Calculated properties

Within r²SCAN+U+rVV10, CsNiMnCl6 in C2 is found to have a m_e* (DOS) of 7.7 mₑ, an effective DOS N_c (T = 300 K) of 5.3e+20 cm⁻³, an energy difference from the first conduction band to the next with the same spin of 2.25 eV, a hole effective mass of 22 mₑ, a valence band DOS mass of 13 mₑ and an effective DOS N_v (T = 300 K) of 1.2e+21 cm⁻³.
Within r²SCAN+U, monoclinic BaMn(PO4)2 in C2/m, #12 is found to have a ratio of bulk to shear moduli (K/G) of 1.49, a longitudinal sound velocity v_L of 6.01 km s⁻¹, a transverse sound velocity of 3.57 km s⁻¹, an average elastic wave velocity v_m of 3.95 km s⁻¹, a Θ_D of 500 K and a lower limit of lattice thermal conductivity of 1.3 W/m-K.
The (103) surface of BeP2 in I41/amd was studied in r²SCAN+rVV10, where its surface energy γ equals 1.21 J/m^2.
Within r²SCAN+DMFT at 600 K with a fixed double counting, monoclinic La4Co5Ru in C2, #5 (double counting: fixed, bands: r2scan, kelvin: 600) is found to have a magnetic-ion PDOS normalized to the total DOS at the poorer DMFT gap edge (0 when the gap is absent or determined by a wide band) of 0.00 %.
Within DFT-r2SCAN, tetragonal La2RuPt3Al4 in P-4m2, #115 is found to have a bare Drude plasma energy of 3.75 eV, an unscreened plasma energy (minimum over polarisation directions) of 2.95 eV, a lowest plasmon excitation energy of 14.15 eV, a localized surface plasmon resonance quality factor −ε_1/ε_2 at 633 nm of 0.20, a solar-weighted absorptance of an optically thick sample of 41 % and a daylight transmission at 10 nm thickness of 26 %.
Within DFT-r2SCAN, orthorhombic BaCuO2 (barium cuprate) in Cmcm, #63 (600 K) is found to have a 50% thermal conductivity accumulation frequency of 96 cm^-1 and a 90% thermal conductivity accumulation frequency of 337 cm^-1.
Within DFT-HSE06, Cs2Ce(BO3)2 in R-3m is found to have a calculated E_g^dir of 3.08 eV and a calculated E_gap with SO coupling of 3.00 eV.
tetragonal Fe2NiGa in P4/mmm, #123 was studied in DFT-PBEsol, where its density of states N(E) averaged over approximately E_F ± 0.4 eV equals 0.789 states/eV per atom, its spin polarization around the Fermi energy equals -41.79 %, its G_VRH equals 54.97 GPa, its VRH Young's modulus equals 150.4 GPa, its C11 equals 213.9 GPa and its C12 equals 203.1 GPa.
A nitrogen-on-oxygen substitution (N_O) in orthorhombic Ga2O3 (gallium oxide) in Pbcn, #60 (Wyckoff 8d, x = 0.15, y = 0.39, z = 0.4) was studied in r²SCAN with HSE06 band edges (remark: further charges may be stable), where its 0–0 transition energy for hole capture starting from charge state -1 equals 2.32 eV, its Franck–Condon shift for hole capture at charge -1 equals 1.11 eV, its mean phonon energy E_ph for capture of a hole by the -1 charge state equals 48 meV, its Huang–Rhys factor S (lower bound, hole capture, q = -1) equals 23.2, its ΔE_b (classical, nonradiative hole capture, q = -1) equals 0.33 eV and its luminescence peak if a centre of charge -1 captures a hole radiatively equals 1.21 eV.
the (011) monoclinic C16H17O2N surface in P21, #4 was studied in r²SCAN+D4, where its surface energy γ equals 0.10 J/m^2.
Within DFT-r2SCAN, orthorhombic Ca5Mg2In in Pbam, #55 is found to have an average Bader volume of Ca of 19.4 Å^3, an average Bader volume of Mg of 54.2 Å^3 and an average Bader volume of In of 61.1 Å^3.
monoclinic Ca2NbMoO6 in P21/c, #14 was studied in r²SCAN+U, where its E_above_hull equals 0.0 meV per atom and its ρ equals 4.95 g/cm^3.
Within DFT-r2SCAN, monoclinic HfSnO4 in P2/c, #13 (remark: without LO-TO splitting) is found to have a highest phonon wavenumber at q = 0 (without LO–TO splitting) of 782 cm^-1.
Within DFT-r2SCAN, a tin-on-aluminum substitution (Sn_Al) (site 1 of 2) in orthorhombic ordered Ga0.25Al0.75P in Pmm2, #25 (substituted fraction x = 1/12) is found to have a lattice parameter a of 3.879 Å, a b-axis lattice constant of 7.743 Å, a c-axis length of 5.505 Å, an average distance from the impurity site to the 4 nearest atoms of 2.532 Å and a ΔV_atom/V_atom of 1.213 %.
Within r²SCAN+rVV10, triclinic C10H10N2O3 in P-1, #2 is found to have an average electron effective mass of 2.40 mₑ.
Within r²SCAN+rVV10, the (201) monoclinic In3Te2Se2 surface in C2/m, #12 is found to have a surface energy γ of 0.36 J/m^2.
the (11-20) rhombohedral Hf2ZrNbN4 surface in R-3m, #166 (4.7 Å thin film) was studied in DFT-HSE06, where its calculated E_g equals 0.00 eV.
Within DFT-r2SCAN, monoclinic BaSr2Tl3S3Cl3 in Cm, #8 (biaxial ε_∥ = +2%, (001) plane) is found to have a strain energy of 3.842 meV per atom and a mean in-plane stress (negative in compression) of 0.940 GPa.
hcp dysprosium was studied in DFT-r2SCAN, where its interband contribution to ε_2 at 3 eV equals 12 and its interband contribution to ε_2 at 5 eV equals 3.5.
Within r²SCAN+rVV10, HgAuUTe3 in Cmcm is found to have a magnitude of the U spin magnetic moment with spin-orbit coupling of 2.00 μB and a spin contribution to the total magnetic moment with SOC of 1.94 μB per formula unit.
Mo4O11 in P1 was studied in r²SCAN+U, where its average Bader charge of Mo equals 2.78 e.
rhombohedral Pb3CdSnS5 in R3m, #160 (-1% [0001] uniaxial strain) was studied in DFT-HSE06, where its strain averaged over the two transverse directions equals 0.332 %.
The oxygen vacancy (V_O) in monoclinic Pb2(SO4)F2 (lead fluoride sulfate) in C2/c, #15 (Wyck. 8f, x/a = -0.01, y/b = 0.26, z/c = 0.61) was studied in DD-RSH-CAM (remark: further charges may be stable), where its (+2/0) thermodynamic transition level above the valence band edge equals 2.82 eV and its (+2/0) thermodynamic transition level below the conduction band edge equals 3.69 eV.
Within r²SCAN+rVV10, Pnma SrRuO3(010) on F-43m ZnS(100) (remark: this method failed a lab check: work of separation) is found to have an interface separation energy of 1.56 J/m^2.
Within DFT-HSE06, the (11-20) rhombohedral HgCdSeS surface in R3m, #160 (terminated by HgCdSeS over HgCdSeS, from the bulk band edges) is found to have a conduction band minimum below the vacuum level of 5.15 eV.
Within r²SCAN+U, AlVWO6 in P-31c is found to have a shear modulus G of 67.2 GPa, a Young modulus of 182 GPa, a negative ratio of transverse to axial strain of 0.35, a ρ of 6.50 g/cm^3, a bulk modulus of 199 GPa and an elastic anisotropy index Aᵁ of 2.2.
The (10-11) surface of LaMo6Se8 in R-3 (ending in half a plane of La over Se) was studied in DFT-r2SCAN, where its E_vac − E_F equals 4.53 eV.
orthorhombic Ba2ZnHfS5 in Cmc21, #36 (300 K) was studied in r²SCAN+rVV10, where its phonon frequency at 50% of cumulative κ_lat (grain size 100 nm) equals 46 cm^-1 and its phonon frequency at 90% of cumulative κ_lat (grain size 100 nm) equals 108 cm^-1.
Hf3SbS8 in R-3m was studied in r²SCAN+rVV10, where its daylight transmission at 10 nm thickness equals 53 %, its spectral width of the hyperbolic regime equals 0.39 eV and its mean ε2 over 800–2500 nm (interband only, no Drude term) equals 0.52.
Within DFT-r2SCAN, a neutral Hf vacancy in HfZrMnIr in F-43m (Hf-rich) (remark: ends as Mn on Hf's site beside a vacancy of Mn) is found to have an energy of formation with atoms fixed at their unrelaxed positions of 4.48 eV.
CaCu5-type YCu5 was studied in DFT-r2SCAN, where its mean atomic volume equals 14.5 Å³/atom. In the lab, YCu5 (P6/mmm) shows a volume of 14.76 Å³/atom (diffraction).
Mobile electrons in tetragonal MgIn2Te4 (magnesium indium telluride) in I-4, #82 was studied in r²SCAN+SOC, where its Seebeck coefficient S at T = 900 K and doping concentration 1e+18 cm⁻³ equals -642 uV/K, its Seebeck coefficient S at T = 900 K and doping concentration 1e+19 cm⁻³ equals -447 uV/K, its Seebeck coefficient S at T = 900 K and doping concentration 1e+20 cm⁻³ equals -269 uV/K and its Seebeck coefficient S at T = 900 K and doping concentration 1e+21 cm⁻³ equals -128 uV/K.